Experimentally, BN (hexagonal (layered), P63/mmc) has a smallest direct gap of 6.42 eV (film, 300 K, photocurrent excitation spectroscopy). Calculations on c-BN with r2SCAN yield a computed smallest direct gap of 9.533 eV. Calculations on the rubidium lanthanum selenide RbLaSe₂ (No. 166) with LDA yield a computed smallest direct gap of 2.337 eV.